Task: estimate the HSE06 result for SrLaCoMnO6 (Cm, monoclinic).
Answer: sizes of the largest moments within atomic spheres (Co) 3.01 μB, sizes of the largest moments within atomic spheres (Mn) 2.68 μB and sizes of the largest moments within atomic spheres (O) 0.15 μB

Q: What does MEAM (force field) give for MoPd5 (Cmmm, orthorhombic)?
A: The bulk modulus is 213 GPa.

Q: What does r²SCAN give for SrMnS2 (P21/c)?
A: The field gradient Vzz (Sr) is 2.86 ×10²¹ V/m², the field gradient's asymmetry (Sr) is 0.58, the quadrupole coupling size (Sr) is 21.1 MHz, the highest NQR line (Sr) is 3.42 MHz, the field gradient Vzz (Mn) is 2.14 ×10²¹ V/m² and the field gradient's asymmetry (Mn) is 0.30.

Task: estimate the r²SCAN+rVV10 result for I4/mmm TiGa3(112) on C2/m Pt3Si(11-1).
Answer: work of separation 3.32 J/m², shortest distance across 2.46 Å and contact potential -1.21 eV

Task: estimate the optB88-vdW result for HfNb2Mo (P4/mmm, tetragonal) (+4.5% shear deformation between [001] and [100]).
Answer: density of states within about 0.2 eV of the Fermi level 1.216 states/eV per atom, mean Fermi velocity 4.240 10⁵ m/s, energy relative to the unstrained cell 4.648 meV/atom and shear stress 1.800 GPa

Experiment gives HoRh2 (Fd-3m) a volume of 17.06 Å³/atom (diffraction).
Q: What does PBE0 give for HoRh2 (Fd-3m)?
A: The volume is 17 Å³ per atom.

Task: estimate the r²SCAN shifted to the HSE06 gap result for SrCu2CdF8 (I-4, tetragonal).
Answer: refractive index at 589 nm (across c) 1.54 and refractive index at 589 nm (along c) 1.49

Task: estimate the r²SCAN result for MgHfIrGa (F-43m, cubic).
Answer: bulk modulus 144 GPa

Q: What does r²SCAN give for Y3Cu2In4 (C2/m)?
A: The interband ε2 (0.5 eV) is 34, the interband ε2 (0.75 eV) is 21, the interband ε2 (1 eV) is 32, the interband ε2 (1.25 eV) is 31, the interband ε2 (1.5 eV) is 24 and the interband ε2 (2 eV) is 14.

Q: What does r²SCAN+U give for Ba2V3O8 (Pba2, orthorhombic)?
A: The bulk modulus is 63 GPa.

Task: estimate the r²SCAN result for a (031) slab of Y6FeNi (P21/m, monoclinic).
Answer: surface energy 1.0 J/m²

Q: What does r²SCAN+rVV10 give for a (010) slab of Se8S (P2/c, monoclinic)?
A: The surface energy is 0.2 J/m².

Q: What does SCAN+rVV10 give for Mg2Al2Se5 (P-3m1)?
A: The volume is 23 Å³ per atom.

Task: estimate the r²SCAN result for MgZrBi (P4/nmm, tetragonal).
Answer: absorption of a small sphere in water (400 to 700 nm) 7.6 μm²/μm³ and absorption of a small sphere in water (700 to 1350 nm) 2.0 μm²/μm³

Q: What does PBEsol give for Pt3PdNi4 (P4mm, tetragonal)?
A: The volume is 13 Å³ per atom.

Task: estimate the r²SCAN+D3(BJ) result for HfTiBr6 (P-31m, trigonal).
Answer: formation energy -1.7 eV per atom